Y2MgRhO6 (P21/c) by PBEsol+U (remark: without LO-TO splitting) => top optical phonon 654 cm⁻¹
Mg5Ag2Sb4 (I-42m) by Meep, on r2SCAN with the gap of HSE06 => wire-grid extinction ratio at 365 nm 53.0 dB, wire-grid transmittance at 365 nm 55 %
Sr3In3Sn8 (Immm) by r²SCAN => resistivity times mean free path along worst axis 29.3 ×10⁻¹⁶ Ω m²
ordered Hf0.5Ti2.5Ru2 (P4/mmm) by r²SCAN => elastic constant (C11) 382 GPa, elastic constant (C12) 97.2 GPa, elastic constant (C13) 106 GPa, elastic constant (C33) 303 GPa, elastic constant (C44) 86.2 GPa, elastic constant (C66) 76.7 GPa
Li5Br4Cl (P3m1) by r²SCAN => hole mass (in the ab plane) 2.0 m_e
Na2Li3FeO4 (Pnnm) by r2SCAN+U => energy of formation -1.88 eV per atom
Ba2OTe (P4/nmm), interstitial Te by r2SCAN+rVV10 with HSE06 band edges => unpaired electrons (charge +2) 0.00, unpaired electrons (charge +1) 1, unpaired electrons (charge 0) 0.00, unpaired electrons (charge -1) 1, unpaired electrons (charge -2) 0.00
CrTiCN (P4mm) by r²SCAN (remark: doubtful) => volume 9.4 Å³ per atom
Ta2Ni3S8 (Pbam), S vacancy, site 4h at 0.08 0.36 0.5 by r2SCAN with HSE06 band edges (remark: further charges may be stable) => emission width at 300 K (hole capture at charge 0) 0.19 eV
Ni9O10 (P-1) by r²SCAN => energy of formation -1.13 eV per atom
Mg(ClO2)2·6H2O (P42/nmc) by r2SCAN+rVV10 => mean Bader charge (Mg) 1.78 e, mean Bader charge (H) 0.64 e, mean Bader charge (Cl) 1.01 e, mean Bader charge (O) -1.15 e
Sr2LaGaO5 (Fmmm) by r²SCAN => electron density of states mass 2.5 m_e, effective density of conduction states at 300 K 9.7e+19 per cm³, distance to the next conduction band 0.66 eV, hole mass 1.1 m_e, hole density of states mass 2.2 m_e, effective density of valence states at 300 K 8.3e+19 per cm³
AcBr3(11-20) with a KBr(100) overlayer by r2SCAN+rVV10 => work of separation 0.161 J/m², shortest distance across 3.25 Å, interface dipole -1.42 eV
Y2SiS5 (P21/c) by r²SCAN => bulk modulus 69 GPa
a-Si0.79Al0.21O1.219N0.451 by r2SCAN+rVV10 (remark: a learned potential made the glass) => Cahill-Pohl minimum thermal conductivity at 300 K 1.3 W/(m K), Cahill-Pohl minimum thermal conductivity at high temperature 1.6 W/(m K), longitudinal speed of sound 7.34 km/s, transverse speed of sound 4.22 km/s
NaNi2IO6 (R3) by r2SCAN+U => hole mass (in the ab plane) 12 m_e, hole mass (along c) 27 m_e
AgGa3Al2 (C2/m) by r²SCAN => plasma frequency 7.16 eV, rms Fermi velocity 10.0 ×10⁵ m/s, resistivity times mean free path 10.3 ×10⁻¹⁶ Ω m², lowest plasma frequency 6.48 eV, highest plasma frequency 7.96 eV, resistivity times mean free path along best axis 8.85 ×10⁻¹⁶ Ω m²
Pt2RhCoAl4 (Cmmm) by PBEsol => lowest optical phonon at the zone centre (negative if imaginary) 72.42 cm⁻¹
BIBO (BiB3O6) by r²SCAN => gap slope with pressure -61.3 meV/GPa, theoretical gap slope with log volume 1.75 eV, hydrostatic bulk modulus 28.6 GPa [expt.: bulk modulus = 38 GPa (high-pressure powder XRD)]
cubic Y2O3 (Ia-3) by vdW-DF2 => volume 15.8 Å³ per atom [expt.: volume = 14.89 Å³/atom (diffraction)]
Sr2RhPtSi2 (P-4m2) by r²SCAN => density 5.943 g/cm³, mean distance to the nearest neighbour 2.681 Å, lattice constant a 4.033 Å, lattice constant c 9.093 Å, mean distance from the Pt site to its 4 nearest neighbours 2.419 Å
MnPd7 (Fm-3m) by MACE-MPA-0 (machine-learned potential) (remark: not the ground state) => energy of formation -0.15 eV per atom
YBO2Se (Cmc21), selenium antisite on the boron site (Se_B), in the growth that favours it most by r2SCAN with HSE06 band edges => formation energy with Fermi level at valence band top (charge +1) 3.98 eV, formation energy with Fermi level at valence band top (charge 0) 4.04 eV, formation energy with Fermi level at valence band top (charge -1) 5.32 eV, formation energy with Fermi level at valence band top (charge -2) 8.13 eV, formation energy with Fermi level at valence band top (charge -3) 9.97 eV
Ni2CuAl (I4/mmm) by r²SCAN => volume 11.2 Å³ per atom